Computed values

HSE06+BSE predicts that Cs2NaScCl6 double perovskite has a binding energy of the lowest direct exciton of 2.051 eV, an energy of the lowest bright exciton of 3.963 eV and a refractive index at 589 nm with excitons of 1.798.
HSE06+BSE gives C4H9NO4Te [No. 7] a binding energy of the lowest direct exciton of 2.080 eV.
G0W0+BSE gives MgO [No. 156] (lattice parameters set to ZnO values) a binding energy of the lowest direct exciton of 0.698 eV, an energy of the lowest bright exciton of 6.097 eV and a refractive index at 589 nm with excitons of 1.653. As measured, unstrained MgO (Fm-3m) has an exciton binding energy of 80 meV and a refractive index of 1.74 (at 589 nm).
HSE06+BSE gives Rb3SbF6 [No. 146] (+2% (0001) biaxial strain) a binding energy of the lowest direct exciton of 1.935 eV, an energy of the lowest bright exciton of 3.850 eV and a refractive index at 589 nm with excitons of 1.639.
HSE06+BSE gives Xe [Fm-3m] (started as R-3m) a binding energy of the lowest direct exciton of 1.591 eV, an energy of the lowest bright exciton of 5.791 eV and a refractive index at 589 nm with excitons of 1.600. Experiment gives Xe (fcc, Fm-3m) an exciton binding energy of 1.02 eV (Wannier series Rydberg from n>1 states; n=1 exciton deviates, exciton series spectra). Experiment gives Xe (solid, Fm-3m) a refractive index of 1.485 (at 589 nm, 80 K).
HSE06+BSE predicts that Sc2S2O6ClF [No. 6] has a binding energy of the lowest direct exciton of 1.258 eV, an energy of the lowest bright exciton of 4.322 eV and a refractive index at 589 nm with excitons of 1.914.
G0W0+BSE gives hexagonal LiO (-4.5% biaxial strain in (10-10), no Poisson relaxation) a binding energy of the lowest direct exciton of 2.510 eV and a refractive index at 589 nm with excitons of 1.625.
HSE06+BSE gives BeCa2O3 [No. 44] a binding energy of the lowest direct exciton of 0.951 eV and a refractive index at 589 nm with excitons of 1.988.
HSE06+BSE predicts that KAgSiF6 [No. 149] has a binding energy of the lowest direct exciton of 3.058 eV.
HSE06+BSE gives Gd2CN2O2 [No. 164] (+1.5% (0001) biaxial strain) (remark: doubtful) a binding energy of the lowest direct exciton of 0.680 eV and a refractive index at 589 nm with excitons of 2.053.
HSE06+BSE gives CaF2 [No. 58] a binding energy of the lowest direct exciton of 1.772 eV and a refractive index at 589 nm with excitons of 1.522. Experiment gives CaF2 (Fm-3m) an exciton binding energy of 1 eV (single crystal, from exciton peak to conduction band bottom, spectra accuracy about 0.6 eV, X-ray emission/quantum yield spectra) and a refractive index of 1.44 (single crystal, at 430 nm).
HSE06+BSE predicts that Na2BaBe2F8 [No. 166] has a binding energy of the lowest direct exciton of 1.634 eV, an energy of the lowest bright exciton of 7.511 eV and a refractive index at 589 nm with excitons of 1.473.
HSE06+BSE gives wolframite-type MgWO4 (applied [100]–[010] shear of +1.12%) a binding energy of the lowest direct exciton of 1.069 eV, an energy of the lowest bright exciton of 4.032 eV and a refractive index at 589 nm with excitons of 2.194. Experimentally, unstrained MgWO4 (P2/c) has a refractive index of 2.167 (at 1064 nm, greatest principal value, prisms).
HSE06+BSE predicts that CdZrF6 [P-31c] has a binding energy of the lowest direct exciton of 2.067 eV, an energy of the lowest bright exciton of 6.133 eV and a refractive index at 589 nm with excitons of 1.572.
HSE06+BSE predicts that ScAl2N3 [No. 156] has a binding energy of the lowest direct exciton of 0.472 eV, an energy of the lowest bright exciton of 3.821 eV and a refractive index at 589 nm with excitons of 2.462.
HSE06+BSE gives GaClBrI [P21/m] a binding energy of the lowest direct exciton of 1.835 eV and an energy of the lowest bright exciton of 2.937 eV.
G0W0+BSE gives Ba2Nb2O7 [C2/m] (+3% uniaxial strain along [010]) a binding energy of the lowest direct exciton of 1.634 eV, an energy of the lowest bright exciton of 4.337 eV and a refractive index at 589 nm with excitons of 1.897.
HSE06+BSE predicts that BaCa2AlO4F [No. 140] has a binding energy of the lowest direct exciton of 0.752 eV and a refractive index at 589 nm with excitons of 1.913.
HSE06+BSE predicts that RbKScF5 [No. 47] (lattice parameters set to RbKAlF5 values) has a binding energy of the lowest direct exciton of 3.147 eV, an energy of the lowest bright exciton of 6.062 eV and a refractive index at 589 nm with excitons of 1.520.
HSE06+BSE gives Fr2AsOF5 [I4mm] a binding energy of the lowest direct exciton of 2.588 eV, an energy of the lowest bright exciton of 2.665 eV and a refractive index at 589 nm with excitons of 1.574.
HSE06+BSE predicts that CaHfO3 [No. 161] has a binding energy of the lowest direct exciton of 0.823 eV, an energy of the lowest bright exciton of 5.782 eV and a refractive index at 589 nm with excitons of 2.034.
HSE06+BSE predicts that ordered Si0.75Ge0.25O2 [No. 1] has a binding energy of the lowest direct exciton of 1.607 eV, an energy of the lowest bright exciton of 5.782 eV and a refractive index at 589 nm with excitons of 1.577.
HSE06+BSE predicts that SeO2 [No. 40] has a binding energy of the lowest direct exciton of 1.166 eV, an energy of the lowest bright exciton of 4.170 eV and a refractive index at 589 nm with excitons of 2.181. Experimentally, SeO2 (P42/mbc) has a refractive index of 1.76 (at 589 nm).
HSE06+BSE gives ilmenite-type ZnTiO3 (+0.5% strain applied along the [0001] axis) a binding energy of the lowest direct exciton of 0.420 eV, an energy of the lowest bright exciton of 4.455 eV and a refractive index at 589 nm with excitons of 2.394.